Na3As-type Na3Sb: theory against experiment

Formation energy: calculated: DFT-PBE -0.442 eV/atom; LAK -0.506 eV/atom; DFT-HSE06 -0.512 eV/atom; r2SCANh -0.593 eV/atom; SCAN -0.522 eV/atom; rev-vdW-DF2 -0.456 eV/atom; DFT-r2SCAN -0.577 eV/atom; HSE06+D3 -0.539 eV/atom; r2SCAN, corrected for spin-orbit coupling -0.576 eV/atom; DFT (LDA) -0.464 eV/atom; BLYP -0.537 eV/atom; DFT-PBEsol -0.429 eV/atom; BLYP+D3(BJ) -0.592 eV/atom; PBE0 -0.529 eV/atom | measured: -219.5 kJ/mol, or -0.5687 eV/atom (formation enthalpy, 298 K)
Lattice constant a: calculated: DFT-PBE 5.367 Å; BLYP 5.417 Å; DFT-HSE06 5.33 Å; r2SCAN-L 5.294 Å; rVV10 5.352 Å; DFT-r2SCAN 5.321 Å; revPBE 5.446 Å; DFT (LDA) 5.213 Å; vdW-DF3-opt2 5.314 Å; OFR2 5.271 Å; AM05 5.346 Å; DFT-PBEsol 5.311 Å; optB86b-vdW 5.327 Å; PBE0 5.33 Å | measured: 5.366 Å (Na3As type)
Lattice constant c: calculated: r2SCANh 9.473 Å; HSE06+D3 9.152 Å; DFT-PBE 9.54 Å; r2SCAN0 9.447 Å; B3LYP 9.542 Å; HSEsol 9.414 Å; DFT-r2SCAN 9.478 Å; PBE0 9.48 Å; DFT (LDA) 9.261 Å; rev-vdW-DF2 9.475 Å; DFT-HSE06 9.463 Å; revPBE 9.691 Å; BEEF-vdW 9.552 Å; MS2 9.462 Å | measured: 9.5 Å (α, hexagonal); 9.496 Å (Na3As type); 9.52 Å (DO18)
Entropy at 300 K: calculated: DFT-PBEsol 170.4 J/(K mol Na3Sb); PET-OMAD-S (machine-learned potential) 169.9 J/(K mol Na3Sb) | measured: 176.2 J/(mol K) (standard entropy, 298 K)
Volume: calculated: rVV10 29.46 Å³/atom; PBE+D3 27.84 Å³/atom; r2SCAN+D4 28.92 Å³/atom; HSE06+D3 26.56 Å³/atom; DFT-PBE 29.82 Å³/atom; optB86b-vdW 29.08 Å³/atom; PBE0 29.15 Å³/atom; DFT-HSE06 29.15 Å³/atom; CHGNet 0.3.0 (machine-learned potential) 30.37 Å³/atom; DFT-r2SCAN 29.03 Å³/atom; AM05 29.41 Å³/atom; DFT (LDA) 27.27 Å³/atom; OFR2 28.23 Å³/atom; DFT-PBEsol 28.83 Å³/atom | measured: 29.48 Å³/atom (diffraction)
Band gap: calculated: PBE0 1.55 eV; BLYP+D3(BJ) 0.87 eV; G₀W₀@HSE06, on the r2SCAN+rVV10 structure 1.54 eV; GW (G₀W₀@PBE) 1.02 eV; AM05 0.41 eV; revPBE 0.41 eV; DFT-PBEsol 0.43 eV; GW (G₀W₀@PBEsol) 0.99 eV; HSE06, corrected for spin-orbit coupling 0.80 eV; GW (G₀W₀@HSE06) 1.41 eV; DFT-PBE 0.40 eV; CAM-B3LYP, on the r2SCAN+rVV10 structure 3.33 eV; HSE06, on the r2SCAN+rVV10 structure 1.02 eV; DFT (LDA) 0.50 eV | measured: 1.1 eV (α)